DFT results

DFT-r2SCAN run on Ba4TlSbO8 (Cmmm) finished: convex hull distance ΔE_hull = 0.0 meV atom⁻¹, cohesive energy = 4.90 eV atom⁻¹, mass per unit volume = 6.92 g/cm3, formation energy per atom including spin-orbit coupling = -2.360 eV atom⁻¹
r²SCAN + spin-orbit coupling run on Co5Si (C2/m) finished: Si orbital moment for magnetization along the b axis = -0.003 Bohr magnetons
DFT-r2SCAN run on ScCuOTe (P4/nmm) finished: shear modulus G = 35.4 GPa, Young's modulus of elasticity = 93.7 GPa, Poisson ratio = 0.33, mass per unit volume = 6.22 g/cm3, bulk modulus = 88.6 GPa, universal anisotropic index = 1.5
DFT-r2SCAN run on VNi3 on indium arsenide (110) finished: areal energy density of the interface = 0.92 J/m^2
DFT-r2SCAN run on MoTa3 (I4/mmm), neutral Ta-site vacancy (site 2 of 3), 32-atom supercell finished: average DOS within approximately ±0.4 eV of the Fermi level = 1.053 states/eV per atom
DFT-r2SCAN run on Zn2Pd2MgBa (P-3m1) finished: mean atoms-in-molecules (AIM) basin volume for Ba = 29.2 Å³, mean atoms-in-molecules (AIM) basin volume for Mg = 6.2 Å³, mean atoms-in-molecules (AIM) basin volume for Pd = 27.6 Å³, mean atoms-in-molecules (AIM) basin volume for Zn = 19.1 Å³
r²SCAN+rVV10 run on InHgCuTe3 (C222) finished: surface energy weighted by Wulff facet area fractions = 0.374 J/m^2, Wulff area fraction of the main facet family = 35 %, equilibrium crystal shape (ECS) flatness = 1.02, elongation of the equilibrium crystal habit = 1.36, sphericity Ψ of the equilibrium particle shape = 0.88, E_form (5 nm NP) = -0.173 eV atom⁻¹
DFT-r2SCAN run on ZnPdLaGe2 (I-4m2) finished: Poisson ratio = 0.30, mass per unit volume = 7.83 g/cm3, bulk modulus = 101 GPa, longitudinal acoustic velocity = 4.57 km/s
DFT-r2SCAN run on AuZn2 (Cmcm) finished: imaginary part of the interband dielectric function at 0.5 eV = 70, imaginary part of the interband dielectric function at 0.75 eV = 50, imaginary part of the interband dielectric function at 1 eV = 16, imaginary part of the interband dielectric function at 1.25 eV = 11, imaginary part of the interband dielectric function at 1.5 eV = 12, imaginary part of the interband dielectric function at 2 eV = 18
r²SCAN+rVV10 run on hexagonal carbon(0001)/orthorhombic aluminum tantalate (010) interface finished: minimum distance across the interface d_min = 3.04 Å, interfacial dipole energy = -0.321 eV
DFT-r2SCAN run on Au2PtLa6N (P2_1/c) finished: per-atom electron population of the occupied Au(5d) states = 9.5, occupied Au 5d band center relative to the Fermi level = -4.97 eV, per-atom electron population of the occupied N(2p) states = 3.9, occupied N 2p band center relative to the Fermi level = -3.07 eV
DFT-r2SCAN run on RuFeV2 (P4/mmm) finished: V atomic magnetic moment μ(V) = -0.45 Bohr magnetons, Fe atomic magnetic moment μ(Fe) = 2.25 Bohr magnetons, Ru atomic magnetic moment μ(Ru) = 0.13 Bohr magnetons
DFT-r2SCAN run on BaAsF10B (Pnma) (remark: has imaginary modes) finished: high-frequency relative permittivity = 1.91, optical refractive index = 1.38, birefringence = 0.004, electronic zero-frequency reflectivity R(0) = 0.026, electronic polarizability = 11.0 Å³ per formula unit, highest infrared-active longitudinal optical mode frequency = 1137 cm⁻¹
DFT-r2SCAN run on silver zinc phosphate (P2_1/c), neutral P-site vacancy, in the phosphorus-rich limit finished: energy of formation with atoms fixed at their unrelaxed positions = 15.84 eV, change in net magnetic moment = 1 Bohr magnetons
r²SCAN+rVV10 run on non-crystalline Ga–Sb–Se (5 at.% Ga, 57 at.% Sb and 38 at.% Se) (remark: a learned potential made the glass; its conductivities tend to be high) finished: k_min(300 K) in the Cahill-Pohl model = 0.28 W m-1 K-1, high-temperature k_min from the Cahill model = 0.29 W m-1 K-1, longitudinal sound speed cL = 2.41 km/s, shear wave velocity = 1.33 km/s
r²SCAN+rVV10 with HSE06 band edges run on Ag2SnTeSe2 (Cmc21), Al on Sn's site, in the growth that favours it most finished: formation energy ΔEf with the Fermi level at the center of the bandgap = 0.45 eV
DFT-r2SCAN run on Na3BP2O8 (C2/c) finished: shear modulus G = 31 GPa, Young's modulus of elasticity = 80 GPa
r²SCAN + spin-orbit coupling run on BeMgSi2As4 (I-4), hole carriers finished: thermoelectric power at room temperature and a carrier density of 1e+18 cm⁻³ = 498 uV/K, thermoelectric power at room temperature and a carrier density of 1e+19 cm⁻³ = 304 uV/K, thermoelectric power at room temperature and a carrier density of 1e+20 cm⁻³ = 140 uV/K, thermoelectric power at room temperature and a carrier density of 1e+21 cm⁻³ = 54 uV/K
OFR2 run on ordered BeSe0.5Te0.5 (I-42d) (remark: doubtful) finished: electron band mass = 0.35 mₑ
DFT (LDA) run on zirconium tetrachloride (P2/c) finished: ΔHf = -2.01 eV atom⁻¹; vs observed: formation enthalpy -980.5 kJ/mol, or -2.032 eV/atom (single crystal, 298 K)
WC run on In3Al2P3As2 (Imm2), -2% biaxial strain in the (001) plane finished: calculated electronic band gap = 0.78 eV
DFT-r2SCAN run on plutonium oxyfluoride (101) surface (P4/nmm), OF termination above Pu finished: shift of the outer F atoms toward the vacuum, relative to the slab midplane = -0.12 Å, shift of the outer O atoms toward the vacuum, relative to the slab midplane = -0.04 Å
PET-MAD-S 1.6+D3(BJ) (machine-learned potential) run on AuPS2 (Cm) finished: average volume per atom = 21.8 Å3/atom
DFT-HSE06 run on Ta2O3 (P4/m) finished: calculated electronic band gap = 0.00 eV
r²SCAN+rVV10 run on ScInSe3 (P63mc) finished: mass per unit volume = 4.95 g/cm3, energy relative to competing phases = 24 meV atom⁻¹, cohesive energy = 4.29 eV atom⁻¹
r²SCAN + spin-orbit coupling run on PHF2 (P2_12_12_1) finished: SOC-induced valence-band spin splitting = 0.00 meV, conduction-band spin splitting Δc = 0.00 meV
DFT-HSE06 run on CrO(OH) (Pmn21) finished: maximum magnitude of the atomic-sphere moment μ(Cr) = 2.44 Bohr magnetons
r²SCAN+rVV10 with HSE06 band edges run on orthorhombic copper monotelluride (001)/ferroelectric orthorhombic hafnium oxide (100) Schottky contact (remark: this method failed a lab check: a barrier's change between two metals on one substrate) finished: Ec − EF at the interface = 2.10 eV, EF − Ev at the interface = 3.94 eV
DFT-HSE06 run on CdYCsSe3 (Cmcm) finished: calculated smallest direct band-gap energy Eg,dir = 3.14 eV, calculated electronic band gap Eg with SOC included = 3.02 eV; vs observed: optical gap 2.54 eV (for light along the 11.1 Å axis, at an unstated temperature, by optical absorption, on a single crystal)
DFT-r2SCAN run on Zn4Cu8Sc (I4/mmm) finished: average volume per atom = 13.1 Å3/atom
DFT-r2SCAN run on Cu3CoY4 (P4/mmm) finished: bulk modulus = 74 GPa
r²SCAN + spin-orbit coupling run on Sn3Ti7O20 (Cmmm), electrons as charge carriers finished: thermoelectric power at room temperature and a carrier density of 1e+18 cm⁻³ = -527 uV/K, thermoelectric power at room temperature and a carrier density of 1e+19 cm⁻³ = -331 uV/K, thermoelectric power at room temperature and a carrier density of 1e+20 cm⁻³ = -153 uV/K, thermoelectric power at room temperature and a carrier density of 1e+21 cm⁻³ = -37 uV/K